Simulation summary

SrZnPF (P4/nmm), at 300 K; DFT (r2SCAN); third-order anharmonic force in classically sampled thermal configurations as a percent of the harmonic force: 21; 4ph percentage of the scattering rate of heat-carrying modes: 8; coherences' conductivity κ_C as a percentage of total lattice thermal conductivity: 3
Ti3SiN (Cmcm); DFT (r2SCAN); volume per atom: 13 Å³ per atom
Zr3Ru4Sn (R-3m); DFT (r2SCAN); r2SCAN gap without SOC: 0.10 eV
alpha-FASI (Amm2); DFT (r2SCAN) (remark: has imaginary modes); ε_∞: 6.44; refraction index: 2.54; birefringence δ: 0.120; below-bandgap Fresnel reflectance: 0.189; electronic polarizability: 39.6 Å³ per formula unit; highest infrared-active longitudinal optical mode frequency: 3633 cm^-1 [measured: HC(NH2)2SnI3 (Amm2): electronic permittivity 8 (film, doped, Drude-Lorentz fit of mid-infrared reflectance near 1710 cm-1)]
C7H8O (P2_1); HSE06+D3(BJ); average electron effective mass: 1.65 mₑ
La2Mn2C3 (C2/m); DFT (r2SCAN); shortest Mn–C distance: 1.86 Å; shortest La–C distance: 2.58 Å
Tb3Ni6Al2 (Im-3m); DFT (r2SCAN); stiffness matrix element C11: 160 GPa; stiffness matrix element C12: 82.3 GPa; stiffness matrix element C44: 67.6 GPa
Al2O3 (P-31c); DFT (r2SCAN); effective mass of conduction electrons within the a–b plane: 0.40 mₑ; m_e*[001]: 0.44 mₑ
Fe(CF3SO3)2·6H2O (P-1); r²SCAN+U+rVV10; mean Bader basin volume V_Bader of Fe: 9.6 Å3; mean Bader basin volume V_Bader of H: 1.8 Å3; mean Bader basin volume V_Bader of C: 3.2 Å3; mean Bader basin volume V_Bader of S: 4.9 Å3; mean Bader basin volume V_Bader of O: 17.5 Å3; mean Bader basin volume V_Bader of F: 15.2 Å3
HfFe4Al8 (I4/mmm); DFT (r2SCAN); magnetic moment per atom: 0.5 μB per atom
dicalcium stannate (Ca2SnO4) (Pbam), Ca self-interstitial; hybrid DFT (HSE06) (remark: further charges may be stable); charge-state transition level (2+/0) referenced to the VBM: 3.49 eV; charge-state transition level (2+/0) under the CBM: 1.05 eV
Ba2RhCu (P6_3/mmc); r²SCAN+rVV10; formation enthalpy: -0.2 eV per atom
Ba2LuAgO4 (P4/mmm); DFT (r2SCAN); mass density: 6.61 g/cm^3; energy above the convex hull of competing phases: 33 meV/atom; cohesive energy: 5.45 eV per atom
Ba2ZrH8 (Pnma); DFT (r2SCAN); formation enthalpy: -0.6 eV per atom
TbMoO4Cl (C2/m); DFT (r2SCAN) (remark: 4f levels left out); distance to the convex hull: 0.0 meV/atom; mass density: 4.83 g/cm^3
Al3BC (P6_3/mmc); DFT (r2SCAN); ε_∞: 10.7; ionic part of the relative permittivity: 75.7; refraction index: 3.28; birefringence δ: 0.440; below-bandgap Fresnel reflectance: 0.283; electronic polarizability: 11.0 Å³ per formula unit